Simulation summary

1. spinel ZnCo2S4: DFT (r2SCAN) (remark: without LO-TO splitting) top zone-centre optical mode 419 1/cm
2. Ge3Sn3S4Se2 in P3m1, trigonal: PET-OMat-S (machine-learned potential) (remark: without LO-TO splitting) top zone-centre optical mode 247 1/cm
3. Sc7In3N2 in Cmmm, orthorhombic: DFT (r2SCAN) (remark: without LO-TO splitting) top zone-centre optical mode 487 1/cm
4. In2BiSbS6 in Pmn2_1, orthorhombic: DFT (r2SCAN) (remark: without LO-TO splitting) top zone-centre optical mode 323 1/cm
5. HgGa4P4Se in R3m, rhombohedral: DFT (r2SCAN) (remark: without LO-TO splitting) top zone-centre optical mode 378 1/cm
6. BiRhO3 in R3c: DFT (r2SCAN) (remark: without LO-TO splitting) top zone-centre optical mode 581 1/cm
7. Pb2CdTeO6 in Fm-3m, cubic: MACE-MPA-0 (machine-learned potential) (remark: without LO-TO splitting) top zone-centre optical mode 719 1/cm
8. In4AlSb5 in I-4m2, tetragonal, +0.75% shear strain between [110] and [001]: DFT (r2SCAN) (remark: without LO-TO splitting) top zone-centre optical mode 305 1/cm
9. Zr2CO in Pmma, orthorhombic: DFT-PBEsol (remark: without LO-TO splitting) top zone-centre optical mode 714 1/cm
10. Pb2STe in R-3m, rhombohedral: DFT (r2SCAN) (remark: without LO-TO splitting) top zone-centre optical mode 166 1/cm
11. Al2PAsO8 in Cmmm, orthorhombic: r2SCAN+D3(BJ) (remark: without LO-TO splitting) top zone-centre optical mode 904 1/cm
12. HfCdNAs in R-3m, rhombohedral: PET-OMat-S (machine-learned potential) (remark: without LO-TO splitting) top zone-centre optical mode 602 1/cm
13. SrSn2Se3 in Immm: r2SCAN+rVV10 (remark: has imaginary modes; without LO-TO splitting) top zone-centre optical mode 179 1/cm
14. BiScS3 in Pnma, orthorhombic: DFT (r2SCAN) (remark: without LO-TO splitting) top zone-centre optical mode 355 1/cm
15. GeSiB2As4O13 in P1, triclinic: hybrid DFT (HSE06) (remark: without LO-TO splitting) top zone-centre optical mode 1379 1/cm
16. TiRhAg2 in I4/mmm, tetragonal, at 3 GPa: hybrid DFT (HSE06) (remark: without LO-TO splitting) top zone-centre optical mode 241 1/cm
17. Cs2IrFCl5 in I4mm, tetragonal: DFT-PBEsol (remark: without LO-TO splitting) top zone-centre optical mode 514 1/cm
18. MgZnSe2 in P3m1, trigonal: r2SCAN+rVV10 (remark: without LO-TO splitting) top zone-centre optical mode 299 1/cm
19. zinc-blende InP: optB86b-vdW (remark: without LO-TO splitting) top zone-centre optical mode 291 1/cm [experimental value: highest zone-centre phonon 306.9 cm⁻¹ (zinc blende (B3), confocal micro-Raman)]
20. CaZr2Ir2 in I4/mmm, tetragonal, -1.5% biaxial strain in the (001) plane: PET-OMAD-S (machine-learned potential) (remark: without LO-TO splitting) top zone-centre optical mode 246 1/cm
21. CaTi2O5 in Pmmn: DFT (r2SCAN) (remark: without LO-TO splitting) top zone-centre optical mode 883 1/cm
22. LaCo2B2 in I4/mmm: DFT (r2SCAN) (remark: without LO-TO splitting) top zone-centre optical mode 607 1/cm
23. monoclinic perovskite BiMnO3 in C2/c, monoclinic: r2SCAN+U (remark: without LO-TO splitting) top zone-centre optical mode 588 1/cm [experimental value: highest zone-centre phonon 635 cm⁻¹ (monoclinic distorted perovskite, single crystal, 300 K, Raman)]
24. Cs2KLa3Te6 in C2/m, monoclinic, on the lattice of Cs2KAc3Te6: DFT-PBEsol (remark: without LO-TO splitting) top zone-centre optical mode 131 1/cm